Computed values

Compound; Symmetry; Case; experimental value; Theory; Result
In₄CoY; Cmcm, No. 63; -; -; r²SCAN; "energy above hull 72 meV/atom; cohesive energy 3.36 eV/atom; states at Fermi level 0.36 per eV per atom; unenhanced Sommerfeld coefficient 5.16 mJ/(mol K²); density 7.70 g/cm³"
Al₂ScN₃; Cmc2₁, No. 36; -; -; r²SCAN, harmonic; "ratio of the lowest phonon gap's upper edge to its lower (1 if there is no gap) by r2SCAN 1.01; zero-point energy by r2SCAN 88.6 meV per atom; vibrational entropy at 298 K by r2SCAN 73.8 J/(mol K)"
Al₃Ir₂Co; P4/mmm, No. 123; -; -; r²SCAN; "energy above hull 8 meV/atom; cohesive energy 5.84 eV/atom; states at Fermi level 0.16 per eV per atom; unenhanced Sommerfeld coefficient 2.28 mJ/(mol K²); density 11.36 g/cm³; formation energy with spin-orbit coupling -0.867 eV/atom"
Ba3CrN3; Cmcm; -; -; r²SCAN; "energy above hull 125 meV/atom; cohesive energy 4.24 eV/atom; states at Fermi level 0.37 per eV per atom; unenhanced Sommerfeld coefficient 6.09 mJ/(mol K²); density 5.71 g/cm³"
BiTi₂; I4/mmm, No. 139; -; -; r²SCAN; "vibrational entropy (50 K) 12.6 J/(mol K); vibrational entropy (100 K) 38.7 J/(mol K); vibrational entropy (200 K) 79.8 J/(mol K); vibrational entropy (298 K) 107.4 J/(mol K); vibrational entropy (600 K) 158.4 J/(mol K); vibrational entropy (1000 K) 196.2 J/(mol K)"
SrO; P63/mmc; started as P63/mmc; "SrO (Fm-3m): linear thermal expansion coefficient = 13.9 10⁻⁶/K (293 to 1473 K), heat capacity = 45 J/(mol K) (298.15 K, evaluated compilation); SrO (NaCl type, Fm-3m): linear thermal expansion coefficient = 13.7 10⁻⁶/K (273 to 573 K); SrO (rock salt, Fm-3m): linear thermal expansion coefficient = 14.2 10⁻⁶/K, Grüneisen parameter = 1.733 (296 K, thermodynamic, from expansion, bulk modulus and heat capacity)"; LDA; "lowest optical phonon at the zone centre (negative if imaginary) 124.9 cm⁻¹; mean linear thermal expansion coefficient at 300 K 8.574 10⁻⁶/K; thermal expansion coefficient across the c axis at 300 K 6.912 10⁻⁶/K; thermal expansion coefficient along the c axis at 300 K 11.90 10⁻⁶/K; mean Grüneisen parameter at 300 K 1.138; heat capacity at constant pressure at 300 K 44.30 J/(mol K)"
MgCu₂SiS₄; I4̄2m, No. 121; -; -; r²SCAN; "lowest optical phonon at the zone centre (negative if imaginary) 91.95 cm⁻¹; mean linear thermal expansion coefficient at 300 K 7.850 10⁻⁶/K; mean Grüneisen parameter at 300 K 1.007; heat capacity at constant pressure at 300 K 174.72 J/(mol K); entropy at 298.15 K 218.08 J/(mol K)"
ZrV₄S₁₀; P3̄m1, No. 164; -; -; PBEsol+DMFT; electronic heat capacity coefficient γ 71.88 mJ/(mol K²)
ErEuLiS₃; C2/m, No. 12; -; -; r²SCAN; "energy above hull 6 meV/atom; states at Fermi level 0.24 per eV per atom; unenhanced Sommerfeld coefficient 3.42 mJ/(mol K²); density 5.44 g/cm³; net moment without the 4f moments of Er 0.00 μB per formula unit"
CaSc5In3; P63/mcm; -; -; r²SCAN; "energy above hull 37 meV/atom; cohesive energy 3.71 eV/atom; states at Fermi level 0.67 per eV per atom; unenhanced Sommerfeld coefficient 14.22 mJ/(mol K²); density 4.67 g/cm³"
V12Sn3Si; Pmmm; -; -; r²SCAN; "energy above hull 34 meV/atom; cohesive energy 4.61 eV/atom; states at Fermi level 0.87 per eV per atom; unenhanced Sommerfeld coefficient 32.8 mJ/(mol K²); density 7.04 g/cm³; formation energy with spin-orbit coupling -0.204 eV/atom"
SnZnCe; P6₃/mmc, No. 194; -; -; r²SCAN; "energy above hull 0.0 meV/atom; cohesive energy 3.60 eV/atom; states at Fermi level 0.12 per eV per atom; unenhanced Sommerfeld coefficient 0.84 mJ/(mol K²); density 7.03 g/cm³; formation energy with spin-orbit coupling -0.693 eV/atom"
Mo2V2FeCoGa2; P-4m2; -; -; PBEsol+DMFT; electronic heat capacity coefficient γ 54.352 mJ/(mol K²)
Ni₃Al₂As; R3̄m, No. 166; on the lattice of Mg2Ni3As; -; PBEsol+DMFT; electronic heat capacity coefficient γ 7.266 mJ/(mol K²)
Pt₈Ni₂Ta; C2/m, No. 12; -; -; r²SCAN; "energy above hull 48 meV/atom; cohesive energy 6.03 eV/atom; states at Fermi level 0.92 per eV per atom; unenhanced Sommerfeld coefficient 23.9 mJ/(mol K²); density 19.03 g/cm³; formation energy with spin-orbit coupling -0.317 eV/atom"
Ga₂H₃P₃O₉; P6₃/m, No. 176; -; -; r²SCAN; "isochoric heat capacity (50 K) 37 J/(mol K); isochoric heat capacity (100 K) 97 J/(mol K); isochoric heat capacity (200 K) 185 J/(mol K); isochoric heat capacity (298 K) 243 J/(mol K); isochoric heat capacity (600 K) 337 J/(mol K); isochoric heat capacity (1000 K) 381 J/(mol K)"
Os₂NpSi₂; I4/mmm, No. 139; -; -; r²SCAN; "energy above hull 0.0 meV/atom; cohesive energy 6.69 eV/atom; states at Fermi level 0.48 per eV per atom; unenhanced Sommerfeld coefficient 5.65 mJ/(mol K²); density 13.23 g/cm³; formation energy with spin-orbit coupling -0.681 eV/atom"
Mo₂Na₂O₇; Cmce, No. 64; -; standard entropy = 250.6 J/(mol K) (298 K); r²SCAN; "vibrational entropy (50 K) 20 J/(mol K); vibrational entropy (100 K) 69 J/(mol K); vibrational entropy (200 K) 168 J/(mol K); vibrational entropy (298 K) 244 J/(mol K); vibrational entropy (600 K) 407 J/(mol K); vibrational entropy (1000 K) 539 J/(mol K)"
ordered Mg₁.₅Zn₃.₅Ag; R3̄m, No. 166; -; -; r²SCAN; "energy above hull 18 meV/atom; cohesive energy 1.89 eV/atom; states at Fermi level 0.20 per eV per atom; unenhanced Sommerfeld coefficient 2.88 mJ/(mol K²); density 6.28 g/cm³"
CuLiO₂; C2/m, No. 12; -; -; r²SCAN; "vibrational entropy (50 K) 2.8 J/(mol K); vibrational entropy (100 K) 14.0 J/(mol K); vibrational entropy (200 K) 42.8 J/(mol K); vibrational entropy (298 K) 69.6 J/(mol K); vibrational entropy (600 K) 129.2 J/(mol K); vibrational entropy (1000 K) 177.6 J/(mol K)"
Ti4AlC2Bi; P-6m2; -; -; r²SCAN; "energy above hull 69 meV/atom; cohesive energy 5.64 eV/atom; states at Fermi level 0.39 per eV per atom; unenhanced Sommerfeld coefficient 7.36 mJ/(mol K²); density 6.30 g/cm³; formation energy with spin-orbit coupling -0.654 eV/atom"
TiTaSi; P4/mbm, No. 127; 1 + 1 superlattice; -; PBEsol+DMFT; electronic heat capacity coefficient γ 4.692 mJ/(mol K²)
Pd₂Sc; Fd3̄m, No. 227; -; -; PBEsol+DMFT; electronic heat capacity coefficient γ 3.822 mJ/(mol K²)
PdNa₃H₄; Pmn2₁, No. 31; -; -; r²SCAN; "energy above hull 63 meV/atom; cohesive energy 2.33 eV/atom; states at Fermi level 0.12 per eV per atom; unenhanced Sommerfeld coefficient 2.32 mJ/(mol K²); density 2.85 g/cm³"